First-principles data

PBE+D4 run on InAlSb2 [I-42d] finished: lowest optical phonon frequency at Γ (imaginary shown as negative) = 39.63 cm⁻¹
r2SCAN run on NiPtAs [No. 189] finished: heat of formation = -0.1 eV atom⁻¹
PBEsol on HSE06 bands with spin–orbit coupling run on GaBNP [P3m1] finished: direction-averaged μ_e at room temperature = 1012 cm² V⁻¹ s⁻¹, basal-plane component of the electron mobility tensor at room temperature = 875.5 cm² V⁻¹ s⁻¹, c-axis electron mobility μ_n (300 K) = 1286 cm² V⁻¹ s⁻¹, electron mobility (strain-plane average, 300 K) = 875.5 cm² V⁻¹ s⁻¹, electron mobility μ_e normal to the strain plane at room temperature = 1286 cm² V⁻¹ s⁻¹, hole mobility at room temperature averaged over x, y and z = 205.7 cm² V⁻¹ s⁻¹
r2SCAN+rVV10 run on BaCeAs₂ [No. 194] finished: net magnetization = 0.0 Bohr magnetons per atom
HSE06 run on InGa₂As₃ [No. 119] finished: theoretical energy band gap = 0.9 eV
r2SCAN+rVV10 run on VMnFe₂Sb₂ [No. 115] finished: net magnetization = 0.3 Bohr magnetons per atom
r2SCAN+rVV10 run on CrSbS₃ [No. 62] finished: theoretical smallest direct band-gap energy E_g,dir = 1.47 eV
PET-MAD-S 1.6 (machine-learned potential) run on rock-salt PbSe [No. 225], biaxial ε_∥ = -1%, (111) plane finished: volume = 29 A^3/atom [experiment: unstrained PbSe (Fm-3m): volume = 28.45 Å³/atom (120 K, diffraction)]
PBEsol run on CsCl-type RuAl finished: average DOS within approximately ±0.4 eV of the Fermi level = 0.739 states/eV per atom, G_VRH = 114.7 GPa, Hill Young's modulus E_H = 293.3 GPa, elastic modulus C11 = 338.4 GPa, elastic modulus C12 = 162.0 GPa, elastic modulus C44 = 136.7 GPa [experiment: shear modulus = 106 GPa (polycrystal, experimental column of Table 8), Young's modulus = 267 GPa (B2)]
PET-OMAD-S+D3(BJ) (machine-learned potential) run on bulk Janus 3R-MoSSe, free-standing 2D crystal, 2 layers thick finished: cleaving energy = 0.9 J/m^2
PBE+D3(BJ) run on ZrTe₂ [No. 164], free-standing 2D crystal, 3 layers thick finished: cleaving energy = 0.6 J/m^2
r2SCAN+U fit to orders, Monte Carlo run on RbFeO₂ [No. 122] finished: Néel temperature from energy mapping = 810 K
PBEsol run on Zr₂Nb₃Al [No. 166] finished: density = 7.10 g cm⁻³, DOS at the Fermi level = 1.32 per eV per atom
r2SCAN+rVV10 run on MgInCl₃ [No. 62] finished: density = 3.37 g cm⁻³, formation energy ΔE_cp relative to the most competing phases = -2 meV per atom, cohesive energy = 3.42 eV atom⁻¹
HSE06 run on Rb₂AuGaF₆ [No. 139] finished: net magnetization = 0.0 Bohr magnetons per atom
r2SCAN run on NiSnSbAs [No. 2] finished: heat of formation = -0.2 eV atom⁻¹